compound, symmetry, case, experiment, theory, volume [Å³/atom]
rhombohedral La3MnFeSb3O14, #166, -, -, r2SCAN, 13.3
tetragonal Ti4ZrV3Ge4, #121, -, -, PBEsol, 15.5
tetragonal ZrNbSi2Sb2, #99, -, -, rev-vdW-DF2, 19.3
SC16 GaAs, -, +1% uniaxial strain along [110], unstrained GaAs (F-43m): volume = 22.59 Å³/atom (diffraction), HSE06, 21.2
trigonal Mg2ZnO3, #164, -, -, r2SCAN, 9.4
GaAlNSb, Cm, Cm order with 50% unlike pairs, -, PBEsol, 18.2
monoclinic Sr2SnSe3, #15, -, -, r2SCAN+rVV10, 29.6
cubic YBi12O20, #197, -, -, r2SCAN, 16.1
monoclinic Y2OS2, #14, -, "volume = 19.20 Å³/atom (293 K, diffraction)", r2SCAN, 19.3
tetragonal K2O, #136, -, K2O (Fm-3m): volume = 22.22 Å³/atom (diffraction), OFR2, 25.2
rhombohedral MgCdO2, #160, -, -, SevenNet-0 (machine-learned potential), 14.6
monoclinic InGa3AsSb3, #8, at 1.5 GPa, -, PET-MAD-S 1.6 (machine-learned potential), 22.9